DFT results

cubic Si5C3 (P-43m)
functional: r²SCAN
average volume per atom: 13 Å³/atom

tetragonal YCd2As (P4/mmm)
functional: r²SCAN
average volume per atom: 24 Å³/atom

BaIn2 (Imma)
functional: PBEsol
average volume per atom: 31 Å³/atom

rhombohedral lead(II) iodide (R3m)
functional: r2SCAN+rVV10
average volume per atom: 42 Å³/atom
measured: PbI2 (R-3m): volume 41.84 Å³/atom (diffraction)